First-principles data

DFT-r2SCAN predicts that Ba2Nb2O7 (Cmc21) has a B/G ratio of 1.53, a vl of 4.83 km/s, a transverse speed of sound of 2.85 km/s, a mean sound velocity vm of 3.16 km/s, a θD of 381 K and a minimum lattice thermal conductivity κ_min of 0.96 W/(m K). DFT-r2SCAN gives ScCu2Ga2 (P4/nmm) a scandium 3d density of states at the Fermi energy per eV per scandium atom of 0.96, a copper 3d density of states at the Fermi energy per eV per copper atom of 0.12, a gallium 4s density of states at the Fermi energy per eV per gallium atom of 0.035 and a gallium 4p density of states at the Fermi energy per eV per gallium atom of 0.44. DFT-r2SCAN predicts that Ag2GaBSe4 (I-4) (at 300 K) has a 50% thermal conductivity accumulation frequency of 36 cm^-1 and a 90% thermal conductivity accumulation frequency of 126 cm^-1. r2SCAN+U predicts that cotunnite-type MnF2 (Pnma) has an E_f of -2.9 eV per atom. When MnF2 (P42/mnm) is measured, the formation enthalpy is -189 kcal/mol (298 K). r2SCAN+rVV10 with HSE06 band edges predicts that GaP (111)B contacted by Au (111) (remark: this method failed a lab check: a barrier's change between two metals on one substrate) has an electron barrier height of 1.41 eV and a hole barrier height of 0.80 eV. As measured, Au on GaP has a Schottky barrier for electrons of 1.3 eV (300 K, n-type, highest reported value) and a Schottky barrier for holes of 0.94 eV (interface Fermi level relative to valence band maximum). DFT-r2SCAN gives orthorhombic TiNb3B4 (Pmm2) a compression modulus of 259 GPa. DFT-r2SCAN gives Sc3CoAl3Si2 (P-62m) a mean Bader basin volume V_Bader of Sc of 11.2 Å³, a mean Bader basin volume V_Bader of Co of 27.4 Å³, a mean Bader basin volume V_Bader of Al of 9.8 Å³ and a mean Bader basin volume V_Bader of Si of 28.6 Å³. DFT-r2SCAN gives tetragonal MnCuAl2 (P4/mmm) (remark: metallic, and in good metals electrons carry most of the heat) a B/G ratio of 1.76, a vl of 6.17 km/s, a mean sound velocity vm of 3.90 km/s, a θD of 490 K and a minimum lattice thermal conductivity κ_min of 1.3 W/(m K). r2SCAN with spin–orbit coupling predicts that monoclinic Ba4Bi3SbO12 (C2/m) has a r2SCAN+SOC band gap of 0.90 eV. DFT-r2SCAN predicts that orthorhombic ordered Sr0.5Ca0.5F2 (Cmcm) has a volume per atom of 18 Å^3/atom. r2SCAN+rVV10 shifted to the HSE06 gap gives rhombohedral Nd2(C3H2O6)3·6H2O (R32) (remark: 4f levels left out) an E_onset (direct absorption, α = 1/μm) of 5.86 eV, a computed energy difference ΔE (absorption onset minus band gap) of 0.02 eV, an E_onset (direct absorption, α = 10/μm) of 7.11 eV, an optical absorption coefficient for vertical transitions at a wavelength of 589 nm of 0.00 per μm and an ideal PCE at 0.5 μm absorber thickness (direct transitions only) of 0.0 %. DFT-r2SCAN gives tetragonal Ni9GaGe2 (P4/mmm) a closest Ni–Ge contact distance of 2.49 angstrom, a smallest nickel–nickel separation d_min of 2.49 angstrom and a closest Ni–Ga contact distance of 2.50 angstrom. DFT-r2SCAN predicts that tetragonal Cd2ZnSe3 (I-4m2) has a computed minimum vertical band gap of 1.181 eV. Experimentally, Cd2ZnSe3 (alloy, P63mc) has a band gap of 1.99 eV (295 K, photoluminescence). DFT-r2SCAN gives monoclinic ZnHg4Se2Te3 (C2/m) a N(E) within ~0.2 eV of EF of 0.446 states/eV per atom. DFT-r2SCAN predicts that YSb3Te6 (R3m) has a volume per atom of 34 Å^3/atom. DFT-r2SCAN predicts that monoclinic Ag3PtCl6F2 (C2/m) has a closest Ag–F contact distance of 2.10 angstrom and a closest Pt–Cl contact distance of 2.32 angstrom. r2SCAN with HSE06 band edges gives samarium substituting for hafnium in tetragonal Hf3SiO8 (I-42m) (site 2a at 0 0 0) a ZPL of the conduction-band-to-defect transition (initial charge state 0) of 5.36 eV, a Franck-Condon shift dFC for capture of an electron by a center of charge 0 of 1.21 eV, a mean phonon energy ħω for electron capture at q = 0 of 54 meV, a classical electron capture barrier for charge state 0 of 3.56 eV, a luminescence band maximum for radiative capture of an electron by the defect with charge 0 of 4.15 eV and a photoluminescence linewidth at 300 K for recombination of a conduction-band electron with the defect in charge state 0 of 0.68 eV. r2SCAN shifted to the HSE06 gap gives monoclinic Rb2Th(AsO4)2 (P2_1/c) a zero-frequency electronic refractive index of 1.74, an ε∞ of 3.02, a real part of the complex refractive index at 589 nm of 1.76, a long-wavelength birefringence of 0.029, a Δn(589 nm) of 0.030 and an Abbe's number of 54. r2SCAN+rVV10 gives a (1-10) slab of triclinic AgP15 (P-1) (P termination above 2 P, 2 P, P and P, from the bulk band edges) a surface electron affinity (EA) of 4.3 eV. DFT-HSE06 gives K2LiRh3F12 (R-3m) a computed min. direct gap of 3.60 eV and a computed electronic band gap Eg with SOC included of 3.50 eV. DFT-r2SCAN predicts that a (100) slab of orthorhombic Ti2NbP (Cmcm) (Ti2NbP termination above Ti2NbP) has a direction-averaged surface stress (tensile positive) of 2.4 N/m. DFT-r2SCAN predicts that VCrGa (P3m1) (remark: The state that began with all its spins parallel has lost its moments, and lies 63 meV per spin above this order in r2SCAN, which is far less than parallel spins do in the model. So its spins don't follow the model, and none of these values can be relied on) has an antiferromagnetic transition temperature of 1580 K, a mean-field ordering temperature of 2390 K, a TCW of -3990 K, a magnon bandwidth of 755 meV and a speed of the fastest magnons of 200 km/s. DFT-r2SCAN predicts that weberite-type La3NbO7 (Pnma) has a mean force-constant self-term for La of 190 N/m, a mean force-constant self-term for Nb of 445 N/m and a mean force-constant self-term for O of 154 N/m. DFT-r2SCAN predicts that zircon-type TbAsO4 (at 300 K) has an a-axis lattice thermal conductivity of 10 W/(m K), a κL,b of 10 W/(m K) and a κL,c of 13 W/(m K).